With r2SCAN+rVV10, we obtain for the (11-20) surface of Cs3Tl2Cl9 (space group R-3c) (ending in 2 Cl over 2 Cs) an outer atoms move out from slab middle (Cl) of -0.01 Å. With EV93, we obtain for monoclinic BaSe2S (space group Cc, #9) a hole mass (harmonic mean over directions) of 0.783 m_e. With r²SCAN, we obtain for LaPdAu4 (space group F-43m) an electrons per atom (filled shells, La 5d) of 2.2, a band centre from the Fermi level (filled shells, La 5d) of -3.29 eV, an electrons per atom (filled shells, La 4f) of 0.2, a band centre from the Fermi level (filled shells, La 4f) of -2.88 eV, an electrons per atom (filled shells, Pd 4d) of 9.5 and a band centre from the Fermi level (filled shells, Pd 4d) of -1.92 eV. Calculations on tetragonal InRb2Br5 (space group I4mm, #107) with r2SCAN+rVV10 yield an electron mass (in the ab plane) of 0.44 m_e and an electron mass (along c) of 0.69 m_e. With r2SCAN+rVV10, we obtain for NiBi3 (space group P21/m) a states at the Fermi level per eV per atom of its element (Ni 3d) of 0.37, a states at the Fermi level per eV per atom of its element (Bi 6s) of 0.027 and a states at the Fermi level per eV per atom of its element (Bi 6p) of 0.41. Calculations on tetragonal Ir9CoNb2 (space group P4/mmm, #123) with r²SCAN yield an elastic constant (C11) of 516 GPa, an elastic constant (C12) of 222 GPa, an elastic constant (C13) of 240 GPa, an elastic constant (C33) of 508 GPa, an elastic constant (C44) of 239 GPa and an elastic constant (C66) of 244 GPa. With r2SCAN with spin–orbit coupling, we obtain for conduction electrons in tetragonal hafnium germanate (space group I41/a, #88) a highest power factor over relaxation time (300 K) of 19 ×10¹⁰ W/(m K² s), a highest power factor over relaxation time (600 K) of 45 ×10¹⁰ W/(m K² s) and a highest power factor over relaxation time (900 K) of 63 ×10¹⁰ W/(m K² s). With PBEsol, we obtain for L12-ordered PtFe3 a volume of 12 Å³/atom. In the lab, PtFe3 (Pm-3m) shows a volume of 12.97 Å³/atom (diffraction). With r²SCAN, we obtain for hexagonal CuBaP (space group P63/mmc, #194) a states at the Fermi level of 0.11 per eV per atom. With r²SCAN, we obtain for Mg14GaSn (space group P4/mmm) a calculated band gap of 0.0 eV. With r²SCAN, we obtain for orthorhombic MgSrH4 (space group Cmc21, #36) a largest Pockels coefficient of 2.55 pm/V, a largest n3r of 18.5 pm/V and a largest n3r over the permittivity along the field of 1.77 pm/V. With r²SCAN, we obtain for B2 AlIr (space group Pm-3m, #221) an interband ε2 (0.5 eV) of 17, an interband ε2 (0.75 eV) of 29, an interband ε2 (1 eV) of 29, an interband ε2 (1.25 eV) of 24, an interband ε2 (1.5 eV) of 20 and an interband ε2 (2 eV) of 14. With r²SCAN, we obtain for La4Ag3Au (space group P4/mmm) an electrons per atom (filled shells, Au 5d) of 9.5 and a band centre from the Fermi level (filled shells, Au 5d) of -4.88 eV. With PBEsol, we obtain for tetragonal SnCdNa2Se4 (space group I-4, #82) a hole mass (harmonic mean over directions) of 0.473 m_e. Calculations on cubic Bi12Ir4Sr (space group Im-3, #204) with r2SCAN+rVV10 yield a mean Bader charge (Sr) of 1.38 e, a mean Bader charge (Ir) of -0.85 e and a mean Bader charge (Bi) of 0.17 e. Calculations on monoclinic Ru2CaSr3O9 (space group P21/c, #14) with r2SCAN shifted to the HSE06 gap yield a refractive index at 589 nm (along b) of 2.54, a refractive index at 589 nm (nearly perpendicular to the ab plane) of 2.54 and a refractive index at 589 nm (at 8° from a) of 2.57. Calculations on tetragonal In6BaGe2 (space group P4/mmm, #123) with r²SCAN yield a plasma frequency of 5.40 eV, a rms Fermi velocity of 8.00 ×10⁵ m/s, a resistivity times mean free path of 14.4 ×10⁻¹⁶ Ω m², a lowest plasma frequency of 5.28 eV, a highest plasma frequency of 5.46 eV and a resistivity times mean free path along best axis of 14.3 ×10⁻¹⁶ Ω m². With r²SCAN, we obtain for tetragonal PtNi2FeN (space group P4/mmm, #123) a sizes of spin moments (with spin-orbit coupling, Fe) of 2.84 μB, a sizes of spin moments (with spin-orbit coupling, Ni) of 0.45 μB, a sizes of spin moments (with spin-orbit coupling, Pt) of 0.39 μB and a net spin moment (with spin-orbit coupling) of 4.27 μB per formula unit. With r²SCAN, we obtain for CuNi4Se8 (space group F-43m) a bulk modulus of 64 GPa. Calculations on orthorhombic PdNiSrO4 (space group Imma, #74) with r2SCAN+U yield a quadrupole coupling size (Ni) of 29.6 MHz and a highest NQR line (Ni) of 14.8 MHz. With HSE06, we obtain for trigonal GaCoCu2O4 (space group P-3m1, #164) a calculated least direct gap of 3.13 eV and a calculated band gap with spin-orbit coupling of 2.54 eV. Calculations on K3Cr3TaSe8 (space group R-3m) with r2SCAN+rVV10 yield a states at the Fermi level per eV per atom of its element (Cr 3d) of 0.17, a states at the Fermi level per eV per atom of its element (Ta 5d) of 1.30 and a states at the Fermi level per eV per atom of its element (Se 4p) of 0.057. With r²SCAN, we obtain for monoclinic TaTi5C5 (space group C2/m, #12) a mean Bader charge (Ti) of 1.55 e, a mean Bader charge (Ta) of 2.05 e and a mean Bader charge (C) of -1.96 e. Calculations on cubic ordered Ba0.25Sr0.75O (space group Pm-3m, #221) with HSE06 yield a volume of 18 Å³/atom. With r²SCAN, we obtain for trigonal V10Ge6N (space group P-31m, #162) a shear modulus of 109 GPa, a Young's modulus of 251 GPa, a Poisson ratio of 0.15, a density of 7.04 g/cm³, a hydrostatic bulk modulus of 121 GPa and a universal anisotropy index of 0.06. Calculations on a (110)-oriented orthorhombic CuMn2 surface (space group Immm, #71) with r²SCAN yield a surface energy of 1.6 J/m2. With HSE06, we obtain for a neutral Zr vacancy in tetragonal NbZr2Si2 (space group P4/mbm, #127) (30-atom cell) a density of states within about 0.4 eV of the Fermi level of 0.416 states/eV per atom. With r²SCAN, we obtain for tetragonal Au2Ti (space group I4/mmm, #139) a magnetic moment of 0.0 μB/atom. Calculations on orthorhombic AgTeF5 (space group Pnma, #62) with r2SCAN+rVV10 yield an electrons per atom (filled shells, F 2p) of 5.6 and a band centre from the valence band top (filled shells, F 2p) of -4.06 eV. With r²SCAN, we obtain for a (1-11)-oriented triclinic V15TiO24 surface (space group P1, #1) (terminated by 8 O, with TiV7 beneath) a work function of 3.8 eV. With DSH, we obtain for tetragonal Bi3S3O2 (space group I4/mmm, #139) (+2.4% biaxial strain in the (001) plane) a calculated band gap of 0.8 eV. Calculations on monoclinic C14H20FNOS (space group P21, #4) with r2SCAN+rVV10 yield a formation energy of -0.2 eV/atom.